First-principles data

Ta3W (Immm, orthorhombic), +5.4% shear, axes [100] and [010] by DFT-r2SCAN -> DOS within ~0.2 eV of E_F 0.884 states/eV per atom, average v_F 4.979 10⁵ m/s, strain-induced change in total energy 9.263 meV per atom, stress in shear 3.134 GPa
Na7Co2O6 (C2/c, monoclinic) by BLYP -> cell volume per atom 15 Å^3/atom [expt.: volume 14.47 Å³/atom (diffraction)]
ZnPdTeO6 (P-31c, trigonal) by DFT-r2SCAN -> V_zz(O) -15.2 ×10²¹ V/m², O quadrupolar asymmetry parameter η_Q 0.23, unsigned quadrupole coupling constant (QCC) of O 9.42 MHz, highest pure quadrupole resonance frequency of oxygen 2.80 MHz
Pn-3m Ag2O(100) on P4/nmm SrHBr(001) by r2SCAN+rVV10 -> minimum atom–atom distance between film and substrate 2.41 angstrom
Ga (010) in contact with Al2O3 (01−12) (corundum type) by r2SCAN+rVV10 -> interfacial spacing d 1.93 angstrom
TaPt3Cu (C2/c, monoclinic) by DFT-r2SCAN -> unscreened plasma frequency 3.54 eV, root-mean-square Fermi velocity 3.98 ×10⁵ m/s, product of resistivity and mean free path 16.9 ×10⁻¹⁶ Ω m², smallest intraband plasma frequency 2.76 eV, largest principal value of ω_p 3.94 eV, ρ_0λ along the best axis 13.8 ×10⁻¹⁶ Ω m²
Sr3ZnAl3 (C2/m, monoclinic) by DFT-r2SCAN -> 4d-projected local density of states at the Fermi level per eV per strontium atom 0.46, 3d-projected local density of states at the Fermi level per eV per zinc atom 0.008, 3p-projected local density of states at the Fermi level per eV per aluminum atom 0.55
CoPd6Cu5 (Immm, orthorhombic) by DFT-r2SCAN -> maximum ρλ over the transport axes 16.8 ×10⁻¹⁶ Ω m², transport spin polarization 62 %
Cs3NaRe6(CN)6S8 (Pmna, orthorhombic) by DFT-r2SCAN -> N 2p orbital occupancy per atom 3.6, nitrogen 2p band centre (filled states only, valence band top at zero) -3.50 eV, S 3p orbital occupancy per atom 4.4, sulfur 3p band centre (filled states only, valence band top at zero) -2.88 eV
Mg2Ag4Ga (P1, triclinic) by DFT-r2SCAN -> computed band gap 0.0 eV
Gd4CoCd (F-43m, cubic) by DFT-r2SCAN -> modulus of elasticity in shear 23.9 GPa, modulus of elasticity in tension 61.8 GPa, Poisson ratio (ν) 0.29, ρ_calc 8.43 g/cm³, bulk modulus −V(∂P/∂V) 49.9 GPa, universal anisotropic index 0.02
Er3O3SeCl (R-3m, rhombohedral) by vdW-DF-cx -> interlayer slip barrier per unit area 0.70 meV/Å², interlayer slip barrier (harder-to-shear interface if there are two) 0.70 meV/Å²
Re(0001) on Li-ended LiAlO2(101) (γ-LiAlO2 structure) by r2SCAN+rVV10 -> interfacial spacing d 2.21 angstrom
LiMnO4·3H2O (P63mc, hexagonal), holes by r2SCAN + SOC (remark: The holes are so heavy that they may hop rather than move in bands, which the calculation assumes) -> thermopower S with 1e+18 carriers/cm³ at 900 K 901 μV K⁻¹, thermopower S with 1e+19 carriers/cm³ at 900 K 702 μV K⁻¹, thermopower S with 1e+20 carriers/cm³ at 900 K 504 μV K⁻¹, thermopower S with 1e+21 carriers/cm³ at 900 K 304 μV K⁻¹
Fm-3m NiSi2(110) on Pnna BiTaO4(010) by r2SCAN+rVV10 -> minimum atom–atom distance between film and substrate 3.32 angstrom, interface dipole (ID) 0.16 eV
cubic Sr3BiN (100)/cubic Si (100), coincidence cell 2 by r2SCAN+rVV10 -> work of separation W_sep 1.83 J m⁻², minimum atom–atom distance between film and substrate 1.69 angstrom, interface dipole (ID) -2.52 eV
La3CuO2S3 (Pnma, orthorhombic) by DFT-r2SCAN -> hull distance 0.0 meV per atom, cohesive energy 6.05 eV per atom, ρ_calc 5.81 g/cm³
corundum-type In2O3 by DFT-r2SCAN -> centroid of the In-projected phonon DOS 174 cm^-1, centroid of the O-projected phonon DOS 426 cm^-1
Mn2I5Cl (Pm) by r2SCAN+U+rVV10 -> net magnetic moment μ 0.0 μB/atom
Ca2Ni4SnSi (P-3m1, trigonal) by DFT-r2SCAN -> density of states at the Fermi level 0.53 per eV per atom
NaLi2NpBr6 (R3, rhombohedral) by r2SCAN+U -> mean Bader atomic volume of sodium 9.9 Å^3, mean Bader atomic volume of lithium 4.1 Å^3, mean Bader atomic volume of neptunium 22.6 Å^3, mean Bader atomic volume of bromine 40.6 Å^3
La3Mg7In2 (R-3m, rhombohedral) by DFT-r2SCAN -> 5d-projected local density of states at the Fermi level per eV per lanthanum atom 1.85, 4f-projected local density of states at the Fermi level per eV per lanthanum atom 0.12, 5s-projected local density of states at the Fermi level per eV per indium atom 0.049, 5p-projected local density of states at the Fermi level per eV per indium atom 0.59
ZrSnS4 (P-4m2, tetragonal), under uniaxial strain of -2% in the [001] direction by vdW-DF2 -> strain-induced change in total energy 1.355 meV per atom, axial stress under uniaxial loading (tensile positive) -0.802 GPa
YMnAlO5(010) surface (Pbam, orthorhombic), outermost layer half a plane of Y, subsurface half a plane of O, half a plane of O, half a plane of Y and Al, from the bulk band edges by DFT-HSE06 -> CBM depth below vacuum 2.8 eV